First-principles data

Ni4AlGaSi2Ge4 [P1], periodic 2/2 multilayer by r²SCAN -> theoretical electronic band gap 0.00 eV
Li3TaS4 [P-43m] by HSE -> theoretical electronic band gap 4.25 eV
Pt2CoAl2 [I4/mmm] by HSE -> theoretical electronic band gap 0.00 eV
CsRb2Br3 [P-3m1], lattice parameters set to CsRb2Cl3 values by DD-r2SCANH -> theoretical electronic band gap 7.50 eV
C28H16N2 [C2/c], +2.4% shear strain between [010] and [001] by non-SCC DFTB+LJ (tight binding) -> theoretical electronic band gap 1.88 eV
MgHg2Se3 [Cmc21] by ωB97X -> theoretical electronic band gap 5.26 eV
CaMn0.5Mo0.5O3 [Pnma], random mixed crystal by HSE -> theoretical electronic band gap 1.03 eV
Ba2MnTaO6 [I4/mmm] by HSE -> theoretical electronic band gap 2.72 eV
Ba2PdIrO6 [I4/m] by HSE -> theoretical electronic band gap 1.18 eV
Rb2MgZn3F12 [R-3m] by HSE -> theoretical electronic band gap 0.00 eV
Na4MgSi2Se6 [C2], -3% uniaxial strain along [100], other dimensions held by LAK -> theoretical electronic band gap 3.48 eV; vs observed: unstrained Na4MgSi2Se6 (C2): band gap 2.85 eV (UV-vis-NIR diffuse reflectance)
Zn2GeSe4 [I-4] by HSE -> theoretical electronic band gap 2.04 eV
KNaPbF6 [P-31c] by HSE -> theoretical electronic band gap 5.84 eV
gadolinium tungstate [Pbcn] by HSE -> theoretical electronic band gap 6.19 eV
MgZr3N [Pmmm], -3.6% biaxial strain in the (100) plane by HSE -> theoretical electronic band gap 0.00 eV
SrTiF6 [Fm-3m], on the lattice of SrSnF6 by HSE -> theoretical electronic band gap 7.01 eV
Magnéli phase Ti6O11 by r2SCAN+U -> theoretical electronic band gap 0.63 eV
BaNi2Ge2 [C2/m] by r²SCAN -> theoretical electronic band gap 0.00 eV
Pd4AuCuSn2 [Pmmm] by HSE -> theoretical electronic band gap 0.00 eV
CuSbAs2 [I-42d] by HSE -> theoretical electronic band gap 0.00 eV
BaZrN2 [P4/nmm] by GW (G₀W₀@r2SCAN) -> theoretical electronic band gap 2.21 eV; vs observed: band gap 1.97 eV (polycrystal, optical absorption edge)
Rb2MoSe3 [C2/m] by r2SCAN+rVV10 -> theoretical electronic band gap 0.46 eV
tellurium tetrafluoride [P212121] by GW (G₀W₀@r2SCAN) -> theoretical electronic band gap 7.64 eV
GaSbSe3 [Cc] by GGA-PBEsol -> theoretical electronic band gap 0.85 eV